compound; symmetry; system; observed; method; remark; result
Ru4ScB4; I4_1/acd; -; -; r2SCAN; -; formation energy per atom -0.5 eV/atom
SmCsGeSe4; P2_12_12_1; -; volume = 31.04 Å³/atom (298 K, diffraction); B3LYP; -; average volume per atom 35 Å³/atom
TiGa3 (001) [I4/mmm] on a CdZnTe2 (100) [P-4m2] [zincblende (110)] substrate; -; -; -; r2SCAN+rVV10 with HSE06 band edges; this method failed a lab check: a barrier's change between two metals on one substrate; "Schottky barrier height for electrons 0.489 eV; Schottky barrier height for holes 1.04 eV"
Ga2SrSi2; P-3m1; -; -; r2SCAN; -; "avg. Bader charge (Sr) 1.36 e; avg. Bader charge (Ga) 0.22 e; avg. Bader charge (Si) -0.90 e"
Ni3Pt; Pmmm; -; -; r2SCAN; -; "R at λ = 450 nm 68 %; R at λ = 550 nm 68 %; R at λ = 633 nm 71 %; R at λ = 650 nm 71 %"
Mo4SiC2P; P-6m2; -; -; HSE06; doubtful: it includes the strain energy of another functional's geometry; formation energy per atom -0.1 eV/atom
LiFrS; P4/nmm; -; -; r2SCAN+rVV10; -; "B/G 1.56; longitudinal sound velocity 2.89 km/s; shear wave velocity 1.70 km/s; mean sound velocity vm 1.88 km/s; T_Debye 187 K; minimum lattice thermal conductivity 0.39 W m-1 K-1"
Al2Cs2As2O7(110); Imm2; outermost layer half a layer of CsO2, subsurface As, from the bulk band edges; -; r2SCAN; -; surface electron affinity χ 1.6 eV
C24H38N8O8; P-1; -; -; r2SCAN+rVV10; -; energy separation ΔE to the next valence band 0.10 eV
Bi2O3; Pbcn; -; -; r2SCAN; -; "Bi 6s orbital occupancy per atom 1.7; DOS-weighted average of E − E_VBM over occupied Bi 6s states -8.37 eV; Bi 6p orbital occupancy per atom 1.5; DOS-weighted average of E − E_VBM over occupied Bi 6p states -3.31 eV; O 2p orbital occupancy per atom 5.0; DOS-weighted average of E − E_VBM over occupied O 2p states -2.41 eV"
Sr3Ge2B6O16; P-1; -; -; GW (G0W0 from r2SCAN); -; "calculated minimum direct energy gap 8.15 eV; quasiparticle renormalization factor Z at the VBM 0.81; quasiparticle weight at the conduction band minimum 0.86; calculated band gap including spin-orbit coupling 8.05 eV; calculated direct band gap with SOC 8.15 eV"
MgSeO3; Pnma; temperature: 600 K; -; r2SCAN; -; "50% quantile of the κL-weighted phonon frequency distribution 83 cm⁻¹; 90% quantile of the κL-weighted phonon frequency distribution 243 cm⁻¹"
Mo2NiP; C2/m; (110) surface; -; RPBE; -; RPBE E_ads(N2, molecular) -0.45 eV
Ir2NbHfCa; I-4m2; -; -; r2SCAN; -; average volume per atom 21 Å³/atom
CuTmS2; Pnma; -; -; r2SCAN; -; "electronic contribution to the dielectric constant 7.08; ionic dielectric constant 7.17; refractive index (RI) 2.66; n_max − n_min 0.174; optical reflectivity at photon energies below Eg 0.206; electronic contribution to the polarizability 12.8 Å³ per formula unit"
InCu4Sc; F-43m; -; -; HSE06 + spin-orbit coupling; -; "intrinsic σ/τ at room temperature 38 ×10¹⁸ per Ω m s; intrinsic σ/τ at 600 K 44 ×10¹⁸ per Ω m s; intrinsic σ/τ at 900 K 54 ×10¹⁸ per Ω m s"
AlIn4Sb5; R3m; -; -; r2SCAN+SOC; -; formation energy per atom -0.2 eV/atom
BiSbI6; C2; -; -; r2SCAN+rVV10 shifted to the HSE06 gap; -; "index of refraction at 589 nm for light polarized perpendicular to the ab-plane 2.98; b-axis refractive index at 589 nm 3.10; refractive index na at 589 nm 3.11"
Ca5Ge3(101); I4/mcm; outermost layer half a layer of Ca, subsurface Ca and Ge; -; r2SCAN; -; surface energy per unit area 0.9 J m-2
KMg3AlSi3O12H2; P1; -; -; r2SCAN; -; "shortest H–O distance 0.96 Å; shortest Si–O distance 1.59 Å; shortest Al–O distance 1.73 Å; shortest Mg–O distance 2.00 Å; shortest K–O distance 2.73 Å"
Sr2Nb2O7; Cmcm; -; Sr2Nb2O7 (Cmc21): density = 5.206 g/cm³ (from XRD lattice parameters); r2SCAN; -; "G 68.6 GPa; Young's modulus E 175 GPa; lateral contraction ratio ν 0.28; D_calc 5.10 g/cm³; bulk modulus B 124 GPa; AU 1.0"
AlGaCa2O5; Ima2; Ca vacancy hopping, ion charge: 2, path: the easiest; -; r2SCAN on a learned potential's paths; -; activation barrier for hopping 1.98 eV
AlLa2I3; P2_1/c; -; -; r2SCAN; -; formation energy per atom -1.4 eV/atom
C9H13NO3; P2_1; -; -; r2SCAN+rVV10; -; average volume per atom 8 Å³/atom
SnPdGd; P-62m; -; -; HSE06; -; total magnetic moment per atom 2.4 μB/atom
Au3MgSc2; P-3m1; -; -; r2SCAN; -; "shortest Mg–Au distance 2.85 Å; shortest Sc–Au distance 2.86 Å"
Zn2As2O7; C2/c; Li on Zn's site, site 8f at 0.18 0.31 0.71; -; r2SCAN with HSE06 band edges; further charges may be stable; "ZPL energy for electron capture by the 0 charge state 2.94 eV; lattice relaxation energy for electron capture by the 0 charge state 1.27 eV; average phonon energy ⟨ħω⟩ for electron trapping at a defect of charge 0 69 meV; Huang–Rhys factor (lower bound) for electron capture in the 0 charge state 18.5; classical CC-diagram barrier to nonradiative electron trapping by a defect of charge 0 0.55 eV; peak photon energy emitted if electron capture by the 0 charge state is radiative 1.67 eV"
Pt3KSi; P6/mmm; -; -; r2SCAN; -; bulk elastic modulus 116 GPa
Eu2TeF2; I4/mmm; -; -; r2SCAN; -; formation energy per atom -3.2 eV/atom
Cs2Np2VSe6; C2/m; -; -; r2SCAN+rVV10 shifted to the HSE06 gap; -; "calculated absorption edge offset above Eg 0.05 eV; E_onset (direct absorption, α = 10/μm) 1.98 eV; direct optical absorption coefficient α at λ = 589 nm 19 per μm; limiting efficiency of a 0.5-micrometre-thick solar cell based on the direct absorption spectrum 31.0 %"
Pd3CuO8; C2/m; -; -; r2SCAN+rVV10; -; "electron effective mass m* (in-plane) 3.2 m_e; density-of-states mass of conduction electrons 4.6 m_e; effective density of states in the conduction band at room temperature 2.5e+20 cm^-3; ΔE to next CB (same spin) 0.22 eV; effective mass of holes 2.1 m_e; hole effective mass parallel to the layers 1.5 m_e"
PdRb6Ge2(10-11); R-3m; -; -; PBEsol; perhaps lowered by a distortion; surface energy per unit area 0.1 J m-2